| Formula | Symmetry | Case | Theory | Remark | Result |
|---|---|---|---|---|---|
| Ru2VO6 | P-42_1m, no. 113 | - | HSEsol | - | DOS near E_F (about ±0.4 eV) 0.279 states/eV per atom |
| Fe10O9F11 | Pm, no. 6 | - | r²SCAN+U | - | n(Fe 3d) per atom summed over filled states 5.7; mean energy of the filled iron 3d states measured from the valence band edge -6.54 eV; n(O 2p) per atom summed over filled states 5.2; mean energy of the filled oxygen 2p states measured from the valence band edge -3.67 eV; n(F 2p) per atom summed over filled states 5.7; mean energy of the filled fluorine 2p states measured from the valence band edge -5.69 eV |
| Ba2InGaO5 | Imma | - | DFT (r2SCAN) | - | total (electronic + ionic) dielectric constant 16.5 |
| Y2SiO4S | Pbcm | - | PBEsol ΔSCF, scaled to measurement | - | estimated energy of the first Ce³⁺ 4f–5d absorption band 3.44 eV |
| Ba6AuIn2 | P2_1/c, no. 14 | - | DFT (r2SCAN) | - | In magnetic moment 0.25 μ_B |
| Tl2Sc2ZrSe6 | C2/m, no. 12 | - | r²SCAN+rVV10 shifted to the HSE06 gap | - | refractive index nearly perpendicular to (100) at a wavelength of 589 nm 3.37; b-axis refractive index at 589 nm 3.44; n(589 nm) at 8° from c 3.49 |
| CdSiSb2 | I-42d | Si on Sb's site | r²SCAN+rVV10 with HSE06 band edges | - | (-/0) CTL above the VBM 0.01 eV; (-/0) CTL below the CBM 0.93 eV |
| Ta2AlSn3 | Fmm2, no. 42 | - | DFT (PBEsol) | - | E_f 0.02 eV/atom |
| Sn6STe5 | P-3m1 | at 4 GPa | PET-OMat-S (machine-learned potential) | - | lowest ω_opt(Γ) (< 0 if imaginary) 35.65 cm^-1 |
| (101)-oriented LaPdBi2 surface | P4/nmm, no. 129 | 8.4-Å-thick slab | DFT (PBEsol) | - | surface energy per unit area 0.75 J/m^2 |
| Pb4Zr3TiO12 | Pm | - | r²SCAN (on a learned potential's structures, which DFT didn't relax again where its forces were small, with any size correction from that potential's own relaxations) | here with no correction for the supercell's size | copper interstitial migration energy along the most favorable pathway 0.86 eV |
| Ca2LaNbO6 | I4/m, no. 87 | - | HSE06+BSE | doubtful | binding energy of the lowest Q = 0 exciton 0.741 eV; RI at 589 nm (incl. excitons) 2.219 |
| Rb2MgPaSe4 | P2/m, no. 10 | - | r²SCAN+rVV10 | - | unsigned on-site spin magnetic moment (Pa, w/ SOC) 0.89 μ_B |
| AlTiN2 | P4/mmm, no. 123 | - | DFT (r2SCAN) | - | 11 component of the elastic stiffness tensor in Voigt notation 590 GPa; 12 component of the elastic stiffness tensor in Voigt notation 99.0 GPa; 13 component of the elastic stiffness tensor in Voigt notation 169 GPa; 33 component of the elastic stiffness tensor in Voigt notation 459 GPa; 44 component of the elastic stiffness tensor in Voigt notation 215 GPa; 66 component of the elastic stiffness tensor in Voigt notation 196 GPa |
| CaGeSi | P-6m2, no. 187 | - | DFT (r2SCAN) | - | E_f -0.34 eV/atom |
| Ca2NiIr4Ge3 | P-4m2, no. 115 | Mössbauer hyperfine parameters of 193Ir | DFT (r2SCAN) | - | ⟨δ⟩ relative to Ir metal 0.16 mm/s |
| V2Cr2Al5 | Immm, no. 71 | (001)-plane biaxial strain: +2% | rVV10 | - | cell volume per atom 14.5 Å³ per atom |
| ordered Ba1.5Ca0.5Pt | C2/m, no. 12 | - | r²SCAN+rVV10 | - | calculated E_g^SOC 0.00 eV |
| Y3Mg3PtCuAu | P-6, no. 174 | - | DFT (r2SCAN) | - | ⟨V_Bader⟩(Y) 17.0 Å^3; ⟨V_Bader⟩(Mg) 8.4 Å^3; ⟨V_Bader⟩(Pt) 39.8 Å^3; ⟨V_Bader⟩(Cu) 39.9 Å^3; ⟨V_Bader⟩(Au) 39.7 Å^3 |
| Rb2Ti6O13 | C2/m | - | DFT (r2SCAN) | - | formation energy relative to the convex hull 0.0 meV atom⁻¹; cohesion energy 6.35 eV/atom; calculated density 4.05 g/cm^3 |
| La2PN | P2/c, no. 13 | - | DFT (r2SCAN) | - | band gap E_g neglecting spin-orbit coupling (r2SCAN) 0.64 eV |
| Ba2NdMoO6 | C2/m, no. 12 | - | r²SCAN+U | - | 44 component of the elastic stiffness tensor in Voigt notation 23.9 GPa; 55 component of the elastic stiffness tensor in Voigt notation 80.2 GPa; 66 component of the elastic stiffness tensor in Voigt notation 27.9 GPa; 15 component of the elastic stiffness tensor in Voigt notation 22.1 GPa; 25 component of the elastic stiffness tensor in Voigt notation -22.4 GPa; 35 component of the elastic stiffness tensor in Voigt notation -12.8 GPa |
| Y3ScGe2C | Immm, no. 71 | - | DFT (r2SCAN) | - | scandium electric field gradient (V_zz) -12.9 ×10²¹ V/m²; η_Q(Sc) 0.01; Sc quadrupolar coupling constant C_Q (absolute value) 68.7 MHz; highest ν_NQR(Sc) 14.7 MHz; germanium electric field gradient (V_zz) -4.67 ×10²¹ V/m²; η_Q(Ge) 0.88 |
| wolframite-type ZnMoO4 | - | n-type carriers | HSE06 with spin–orbit coupling | - | Seebeck coefficient at 900 K and a carrier concentration of 1e+18 cm⁻³ -683 μV/K; Seebeck coefficient at 900 K and a carrier concentration of 1e+19 cm⁻³ -485 μV/K; Seebeck coefficient at 900 K and a carrier concentration of 1e+20 cm⁻³ -291 μV/K; Seebeck coefficient at 900 K and a carrier concentration of 1e+21 cm⁻³ -125 μV/K |